Within PBEsol, TiW2TaC4 (space group C2/m) is found to have a density of states within about 0.2 eV of the Fermi level of 0.272 states/eV per atom. Na2HgO2 (space group I4/mmm) was studied in r²SCAN+rVV10, where its volume equals 15 Å³/atom. In experiments on it, the volume is 15.58 Å³/atom (diffraction). GaAlS<sub>3</sub> (gallium aluminum sulfide) (space group Cmc2<sub>1</sub>) was studied in r²SCAN+rVV10, where its computed least direct gap equals 3.03 eV. Electrons as charge carriers in Sr-Pb compound Sr<sub>2</sub>Pb (space group Pnma) was studied in HSE06+SOC, where its highest power factor over relaxation time (with a coefficient of at least 100 microvolt per K, 600 K) equals 27 ×10¹⁰ W/(m K² s). Within r²SCAN+D4, Mg2Zn3S4Se (space group I-4m2) is found to have a computed smallest direct gap of 3.008 eV. Within r2SCAN, the Pd-Pt-In compound PdPtIn (space group C2/m) is found to have a unscreened plasma energy of free electrons of 5.48 eV, a least unscreened plasma energy over polarisations of 3.97 eV, a plasmonic quality −ε1/ε2 at 633 nm of 0.20, a sunlight absorbed by an opaque piece of 39 %, a daylight through a 10 nm film of 24 % and a width of hyperbolic range of 0.00 eV. Gd2Mn3Cu9P7 (space group P-6) was studied in r2SCAN, where its states at the Fermi level equals 0.084 per eV per atom. Within r²SCAN+rVV10, La3CuGeSe7 (space group P63) (remark: without LO-TO splitting) is found to have a top optical phonon of 300 cm-1. Within r2SCAN, YRu2CP (space group Cmcm) is found to have an elastic constant (C11) of 274 GPa, an elastic constant (C12) of 155 GPa, an elastic constant (C13) of 130 GPa, an elastic constant (C22) of 379 GPa, an elastic constant (C23) of 136 GPa and an elastic constant (C33) of 356 GPa. pseudocubic cadmium indium selenide (temp. 600 K) was studied in r²SCAN+rVV10, where its median free path (heat carriers) equals 21 nm, its median speed (heat carriers) equals 1.6 km/s and its median lifetime (heat carriers) equals 12 ps. Within r²SCAN+rVV10, Ba2CeCdSe5 (space group Cmc21) is found to have an energy above hull of 7 meV/atom, a cohesive energy of 4.50 eV/atom and a density of 5.69 g/cm³. the Y-Ag-Al compound Y<sub>3</sub>AgAl (space group Cmcm) was studied in r2SCAN, where its density equals 5.11 g/cm³. Within r2SCAN, the La-Ni-In compound La<sub>2</sub>Ni<sub>2</sub>In (space group Pbam) is found to have a shear modulus of 26 GPa and a Young's modulus of 69 GPa. Within r²SCAN shifted to the HSE06 gap, RbCuNb<sub>3</sub>Cl<sub>9</sub> (rubidium copper niobium chloride) (space group P-1) is found to have a computed onset above band gap of 0.03 eV, an onset of direct absorption at 10 per μm of 1.66 eV, a direct absorption at 589 nm of 6.2 per μm and an efficiency of an ideal solar cell 0.5 μm thick by direct absorption of 26.3 %. Within HSE06, v<sub>S</sub> in RbPt<sub>2</sub>S<sub>3</sub> (rubidium platinum sulfide) (space group R-3m) is found to have a transition level above valence band (+2/+1) of 0.04 eV, a transition level below conduction band (+2/+1) of 2.13 eV, a transition level above valence band (+1/0) of 0.35 eV, a transition level below conduction band (+1/0) of 1.82 eV, a transition level above valence band (0/-1) of 1.92 eV and a transition level below conduction band (0/-1) of 0.24 eV. Within r2SCAN, the La-Sn compound La<sub>5</sub>Sn<sub>3</sub> (space group P6<sub>3</sub>/mcm) is found to have a net moment of 0.4 μB/atom. the Mg-Ir-Al compound MgIrAl (space group P-62m) was studied in r2SCAN, where its plasma frequency equals 4.70 eV, its rms Fermi velocity equals 6.71 ×10⁵ m/s, its resistivity times mean free path equals 15.8 ×10⁻¹⁶ Ω m², its lowest plasma frequency equals 4.51 eV, its highest plasma frequency equals 5.06 eV and its resistivity times mean free path along best axis equals 12.6 ×10⁻¹⁶ Ω m². NiMn<sub>3</sub>(PO<sub>4</sub>)<sub>4</sub> (space group Pm) was studied in r²SCAN+U, where its elastic constant (C44) equals 53.3 GPa, its elastic constant (C55) equals 57.9 GPa, its elastic constant (C66) equals 41.6 GPa, its elastic constant (C15) equals -0.4 GPa, its elastic constant (C25) equals -2.2 GPa and its elastic constant (C35) equals -6.3 GPa. Ruddlesden-Popper dibarium stannate (space group I4/mmm) was studied in r2SCAN, where its computed band gap equals 3.4 eV. Tm<sub>2</sub>O<sub>2</sub>(CN<sub>2</sub>) (space group P-3m1) was studied in r2SCAN (remark: 4f levels left out), where its computed band gap equals 4.4 eV. Within r2SCAN, the Mn-Pd-Ga compound Mn<sub>5</sub>Pd<sub>6</sub>Ga (space group Immm) is found to have a net moment of 0.0 μB/atom. the Tl(0001)/ML WSSe (Se side down) contact was studied in r²SCAN+rVV10, where its unrelaxed work of separation equals 0.420 J/m², its spacing equals 3.27 Å, its work function of the contact equals 3.54 eV and its change of vacuum level on adding the sheet equals 1.01 eV. Hole carriers in Sr<sub>3</sub>Si<sub>2</sub>As<sub>4</sub> (space group C2/c) was studied in HSE06+SOC, where its highest power factor over relaxation time (300 K) equals 12 ×10¹⁰ W/(m K² s), its highest power factor over relaxation time (600 K) equals 22 ×10¹⁰ W/(m K² s) and its highest power factor over relaxation time (900 K) equals 27 ×10¹⁰ W/(m K² s). LaPdCuAl2 (space group P4/nmm) was studied in r2SCAN, where its interband ε2 (0.5 eV) equals 100, its interband ε2 (0.75 eV) equals 45, its interband ε2 (1 eV) equals 28, its interband ε2 (1.25 eV) equals 21, its interband ε2 (1.5 eV) equals 18 and its interband ε2 (2 eV) equals 13. Within r²SCAN+rVV10 with HSE06 band edges, a film of orthorhombic PtGe<sub>2</sub>(101) on tetragonal MgF<sub>2</sub>(110) (remark: this method failed a lab check: a barrier's change between two metals on one substrate) is found to have an electron barrier of 2.65 eV and a hole barrier of 6.98 eV. Within r2SCAN, V3CrIr4 (space group Cmmm) is found to have a bulk modulus of 261 GPa. Within r2SCAN, ZrTaAg (space group P4/nmm) is found to have a computed band gap with spin-orbit coupling of 0.00 eV. Sc6TeSe2S3 (space group C2/m) was studied in r2SCAN, where its volume equals 20 Å³/atom. Within r²SCAN+rVV10 shifted to the HSE06 gap, ditin trisulfide (space group P2<sub>1</sub>/m) is found to have a computed onset above band gap of 0.26 eV, an onset of direct absorption at 10 per μm of 2.01 eV, a direct absorption at 589 nm of 14 per μm and an efficiency of an ideal solar cell 0.5 μm thick by direct absorption of 23.3 %. the Ti-Ir-Au compound TiIrAu (space group C2/m) was studied in PET-OMAD-S (machine-learned potential), where its bulk modulus equals 189 GPa. Within r²SCAN+rVV10, BiAsO<sub>3</sub> (space group P2<sub>1</sub>/m) is found to have a bulk over shear modulus of 1.70, a longitudinal sound speed of 3.01 km/s, a transverse sound speed of 1.73 km/s, a mean sound speed of 1.92 km/s, a Debye temperature of 226 K and a minimum lattice thermal conductivity of 0.56 W/(m K). Rb<sub>2</sub>N<sub>2</sub>F (space group C2/m) was studied in r2SCAN, where its volume equals 22 Å³/atom.